Within optB86b-vdW, SrMgAu2Sn [I-4m2] is found to have a formation energy of -0.64 eV per atom. Within r2SCAN, AgLiZnTe2 [P3m1] (remark: doubtful) is found to have a mean electronic relative permittivity of 8.790 and a long-wavelength refractive index (mean over directions) of 2.965. Within r2SCAN with HSE06 band edges, a Sb_Sn center in dolomite-type CaSn(BO3)2 is found to have a transition level above valence band (+1/-1) of 4.05 eV and a transition level below conduction band (+1/-1) of 1.83 eV. Within r2SCAN shifted to the HSE06 gap, CaPtO3 [P6322] is found to have a refractive index at long wavelengths of 2.15, an electronic permittivity of 4.61, a refractive index at 589 nm of 2.21, a birefringence at long wavelengths of 0.285, a birefringence at 589 nm of 0.311 and a Abbe number of 24. Within r2SCAN, MgAuGa2 [Cmcm] is found to have an elastic constant (C11) of 135 GPa, an elastic constant (C12) of 45.5 GPa, an elastic constant (C13) of 83.5 GPa, an elastic constant (C22) of 162 GPa, an elastic constant (C23) of 69.2 GPa and an elastic constant (C33) of 92.5 GPa. As measured, BaSe3 (P-421m) has a band gap of 1.6 eV (powder, optical absorption edge). Within HSE06, BaSe3 [Pc] is found to have a calculated band gap of 1.51 eV. Ca2H3Cl [P-3m1] was studied in r2SCAN, where its electron density of states mass equals 1.4 m_e, its effective density of conduction states at 300 K equals 4.2e+19 per cm³, its distance to the next conduction band equals 0.55 eV, its hole mass equals 0.29 m_e, its hole density of states mass equals 0.40 m_e and its effective density of valence states at 300 K equals 6.3e+18 per cm³. AgGeSiP3 (11-1) [Cm] (terminated by 2 P over P) was studied in r2SCAN, where its work function equals 5.83 eV. Experimentally, Sr2InNbO6 (P21/c) has a = 5.735, b = 5.742 Å (neutron powder diffraction, on the paper's own axes). Sr2InNbO6 [P21/c] was studied in r2SCAN0, where its lattice constant a equals 5.703 Å, its lattice constant b equals 5.728 Å, its lattice constant c equals 9.886 Å and its cell angle β equals 125.31 degrees. Within r2SCAN, a HfSi2/diamond(110) Schottky contact is found to have an interface energy of 3.50 J/m². Within r2SCAN+rVV10 shifted to the HSE06 gap, Cs2SbBr6Cl [Fm-3m] is found to have a refractive index at long wavelengths of 2.49, an electronic permittivity of 6.19, a refractive index at 589 nm of 2.43, an onset of direct absorption at 1 per μm of 1.66 eV, a calculated onset above band gap of 0.81 eV and an onset of direct absorption at 10 per μm of 1.79 eV. Within TASK, COSe [R3m] is found to have a hole mass (harmonic mean over directions) of 3.409 m_e. Within r2SCAN, BaSr2Si3O9 [P-1] (at 600 K) is found to have a lattice thermal conductivity of 1.0 W/(m K), an isotopically pure lattice thermal conductivity of 1.0 W/(m K), a lattice thermal conductivity in 100 nm grains of 0.95 W/(m K), a lattice thermal diffusivity of 0.41 mm²/s, an isochoric heat capacity of 2.54 MJ/(m³ K) and a heat capacity weighted anharmonic linewidth percent of frequency of 5.1. Within r2SCAN+DMFT at 600 K with a fixed double counting, paramagnetic, Ta2VMnFe2Sb3 [P3m1] (double counting: fixed, bands: r2scan, kelvin: 600) is found to have a paramagnet's gap by DMFT of 0.0 eV, a paramagnet's largest lasting local moment along one axis by DMFT of 1.17 μB and a largest instantaneous local moment along one axis by DMFT of 2.18 μB. Within r2SCAN, AmAu4 [I4/mmm] is found to have a states at Fermi level with spin-orbit coupling of 0.86 per eV per atom. SrVHTeO6 [P21/c] (at 300 K) was studied in r2SCAN, where its frequency below which heat is carried (50%) equals 43 cm-1 and its frequency below which heat is carried (90%) equals 205 cm-1. Within r2SCAN with HSE06 band edges, a NbO/BAs(110) Schottky contact (remark: this method failed its lab check) is found to have an electron barrier of 1.63 eV and a hole barrier of 0.13 eV. Within r2SCAN + spin-orbit coupling, valence-band holes in Au2S [Pn-3m] is found to have a Seebeck coefficient at 900 K (doping 1e+18 per cm³) of 644 μV/K, a Seebeck coefficient at 900 K (doping 1e+19 per cm³) of 447 μV/K, a Seebeck coefficient at 900 K (doping 1e+20 per cm³) of 264 μV/K and a Seebeck coefficient at 900 K (doping 1e+21 per cm³) of 136 μV/K. PdTe2O5 (001) [P-421m] was studied in r2SCAN+rVV10, where its surface energy equals 0.31 J/m². KMgBO3 [P213] was studied in GW (G0W0 from r2SCAN), where its calculated least direct gap equals 8.10 eV, its quasiparticle weight at valence top equals 0.81 and its quasiparticle weight at conduction bottom equals 0.88. Within r2SCAN, Gd2Co2Zn (112) [Immm] is found to have a surface energy of 1.11 J/m². Nb11Ru [Immm] was studied in PBEsol, where its density of states within about 0.4 eV of the Fermi level equals 1.092 states/eV per atom, its shear modulus (Hill average) equals 41.94 GPa, its Young's modulus (Hill average) equals 117.4 GPa, its Poisson's ratio (Hill average) equals 0.400, its longitudinal speed of sound in a polycrystal equals 5.248 km/s and its transverse speed of sound in a polycrystal equals 2.147 km/s. Ti3ZnCN [P-3m1] was studied in r2SCAN, where its mean Bader charge (Ti) equals 1.58 e, its mean Bader charge (Zn) equals -0.91 e, its mean Bader charge (C) equals -1.95 e and its mean Bader charge (N) equals -1.88 e. Hf2SnO2 [I4/mmm] was studied in r2SCAN, where its density equals 10.87 g/cm³, its energy above competing phases equals 151 meV/atom, its cohesive energy equals 6.62 eV/atom and its states at Fermi level equals 0.35 per eV per atom. Ta2FePtSn2 [I-42d] was studied in r2SCAN, where its highest phonon frequency equals 318 cm-1, its highest longitudinal phonon frequency at gamma equals 318 cm-1, its mean phonon frequency equals 167 cm-1, its Debye temperature of the mean phonon frequency equals 320 K, its widest phonon gap equals 34 cm-1 and its zero point energy equals 31.0 meV/atom. Within r2SCAN+rVV10, P63/mmc K3Sb(10-11) on P63/mmc Al5C3N(0001), fit 2 is found to have a work of separation of 0.356 J/m², a shortest distance across of 3.15 Å and an interface dipole of -1.25 eV. chalcopyrite CuBSe2 [I-42d] (at 300 K) was studied in r2SCAN, where its cubic forces at classical thermal displacements percent of harmonic equals 17, its four phonon percent of heat carrying phonons scattering equals 6 and its tunnelling percent of conductivity equals 3. Within r2SCAN with HSE06 band edges, a Cu_i center in paratellurite (TeO2) is found to have a zero phonon line (hole capture at charge -1) of 2.52 eV, a relaxation energy (hole capture at charge -1) of 0.49 eV, a mean phonon energy (hole capture at charge -1) of 55 meV, a lower bound on the Huang Rhys factor (hole capture at charge -1) of 9.1, a classical barrier to nonradiative capture (hole capture at charge -1) of 2.07 eV and an emission width at 300 K (hole capture at charge -1) of 0.44 eV. Within r2SCAN, MgRh2PdC [P4/mmm] is found to have a formation energy of -0.25 eV per atom. Within r2SCAN+rVV10, CsGdPo2 [R-3m] is found to have a formation energy of -1.38 eV per atom. FrNaFe2Cl8 [C2/m] was studied in r2SCAN+U+rVV10 shifted to the HSE06 gap, where its refractive index at long wavelengths equals 1.72, its electronic permittivity equals 2.96, its refractive index at 589 nm equals 1.77, its birefringence at long wavelengths equals 0.023, its birefringence at 589 nm equals 0.028 and its Abbe number equals 17. Within r2SCAN, Ca2La2Ru [P4/mmm] is found to have a states at the Fermi level of 0.74 per eV per atom.